Simulation summary

formula & symmetry & case & method & remark & result & expt. \\
\hline
Ba1 Ca1 La1 & P4/nmm, tetragonal & - & r2SCAN & - & ωp 1.86 eV; rms Fermi velocity ⟨v_F²⟩^(1/2) 2.57 ×10⁵ m/s; electrical resistivity times electron MFP 39.3 ×10⁻¹⁶ Ω m²; minimum plasma energy ħω_p 0.93 eV; max. plasma freq. 2.19 eV; resistivity–mean free path product along the best axis 28.6 ×10⁻¹⁶ Ω m² & - \\
GdFeO3-type SrRuO₃ & - & - & r2SCAN & - & crystallographic density Dx 6.48 g/cc; decomposition energy (negative if stable) -19 meV atom⁻¹; E_coh per atom 5.37 eV/atom; Fermi-level density of states 0.24 per eV per atom & density 6518 kg/m³ (orthorhombic perovskite) \\
As1 F2 O1 Sb1 Sr2 Ti2 & I4mm, tetragonal & 121Sb Mössbauer spectrum & r2SCAN & - & antimony electric field gradient (EFG) asymmetry parameter 0.01 & - \\
Cu2 Se1 Si1 Te2 & Cmc2₁, orthorhombic & - & r2SCAN & signs depend on the cell's orientation & piezoelectric strain tensor component d15 2.4 pC/N; piezoelectric strain tensor component d24 8.5 pC/N; piezoelectric strain tensor component d31 2.2 pC/N; piezoelectric strain tensor component d32 -0.1 pC/N; piezoelectric strain tensor component d33 -4.8 pC/N & - \\
Bi2 Cl7 Cs1 & Cmmm, orthorhombic & - & r2SCAN+rVV10 & - & hull distance 47 meV atom⁻¹; E_coh per atom 2.97 eV/atom; crystallographic density Dx 4.13 g/cc; formation enthalpy with spin-orbit coupling -1.371 eV/atom & - \\
Co1 Ni3 Zr4 & Pmm2, orthorhombic & - & r2SCAN & - & elastic stiffness C44 79.2 GPa; elastic stiffness C55 6.5 GPa; elastic stiffness C66 67.2 GPa & - \\
CaLaAlO4 & I4mm & - & r2SCAN & - & effective hole mass parallel to the ab plane 1.0 m0 & - \\
KNa2P & Pmmn & - & r2SCAN+rVV10 & - & hull distance 27 meV atom⁻¹; E_coh per atom 2.10 eV/atom; crystallographic density Dx 1.76 g/cc & - \\
Ga1 Pt1 Yb1 Zn1 & Pnma, orthorhombic & - & r2SCAN & - & B0 88 GPa & - \\
SrPdPtIn5 & Imm2 & - & r2SCAN & - & elastic stiffness C11 98.7 GPa; elastic stiffness C12 54.9 GPa; elastic stiffness C13 37.0 GPa; elastic stiffness C22 122 GPa; elastic stiffness C23 60.2 GPa; elastic stiffness C33 107 GPa & - \\
Cu1 Fe2 I1 O6 & R3, rhombohedral & - & SevenNet-0 (machine-learned potential) & - & frequency of the lowest Γ-point optical mode (negative values denote imaginary frequencies) 81.80 1/cm & - \\
Cu1 Ge3 Sc2 & P-6m2, hexagonal & - & PBEsol & - & volume per atom 16.8 A^3/atom & - \\
α-FeSi2 on Si(110), with segregated As & - & - & r2SCAN with HSE06 band edges & this method failed its lab check & n-type SBH 0.20 eV; p-type SBH 0.92 eV & - \\
perovskite CaMnO₃ & Pnma, orthorhombic & temp. 300 K & r2SCAN+U & - & intragranular κ_lat along the a axis (grain size 100 nm) 6.3 W m⁻¹ K⁻¹; grain-interior phonon thermal conductivity parallel to b at 100 nm grain size 6.3 W m⁻¹ K⁻¹; grain-interior phonon thermal conductivity parallel to c at 100 nm grain size 5.9 W m⁻¹ K⁻¹ & - \\
Ag5 Sn2 Sr1 & Immm, orthorhombic & - & r2SCAN & - & imaginary part of the interband dielectric function at 0.5 eV 62; imaginary part of the interband dielectric function at 0.75 eV 30; imaginary part of the interband dielectric function at 1 eV 22; imaginary part of the interband dielectric function at 1.25 eV 24; imaginary part of the interband dielectric function at 1.5 eV 20; imaginary part of the interband dielectric function at 2 eV 14 & - \\
Na2UO4 & Pccn & - & r2SCAN & - & hull distance 37 meV atom⁻¹; E_coh per atom 5.49 eV/atom; crystallographic density Dx 5.55 g/cc; formation enthalpy with spin-orbit coupling -2.812 eV/atom & formation enthalpy -1880 kJ/mol, or -2.79 eV per atom (at 298 K, by solution calorimetry); Na2UO4 (orthorhombic, Fmmm): density 5.51 g/cm³ \\